Calculated properties

Q: What does DFT-HSE06 give for KCoTiO₄ (space group I4̄, #82)?
A: The sizes of the largest moments within atomic spheres (Co) is 2.92 μB and the sizes of the largest moments within atomic spheres (O) is 0.15 μB.

Task: estimate the DFT-r2SCAN result for Mg₂Pt₃In (space group P3̄m1, #164).
Answer: absorption of a small sphere in water (400 to 700 nm) 24 μm²/μm³ and absorption of a small sphere in water (700 to 1350 nm) 4.0 μm²/μm³

Task: estimate the DFT-r2SCAN result for SmIrSb(101) surface (space group Pnma, #62) (Sm termination above SmIr).
Answer: tensile surface stress averaged over directions 0.2 N/m

Q: What does DFT-r2SCAN give for TiV2Ir5 (space group Pbam)?
A: The site moments (Ti) is 0.10 μB and the site moments (V) is 0.51 μB.

Q: What does DFT-HSE06 give for zinc-blende GaN (space group F4̄3m, #216)?
A: The volume is 11.4 Å³/atom.
When GaN (P63mc) is measured, the volume is 11.52 Å³/atom (diffraction).

Task: estimate the DFT-r2SCAN result for MgO₂(100) surface (space group Pa3̄, #205).
Answer: surface energy 1.04 J/m2

Q: What does DFT-r2SCAN give for SrY₄Al₅ (space group P4/mmm, #123)?
A: The states at the Fermi level is 0.40 per eV per atom.

Task: estimate the r2SCAN+U+rVV10 result for CrH₂Cl₆ (space group C2/c, #15).
Answer: site moments (Cr) 2.14 μB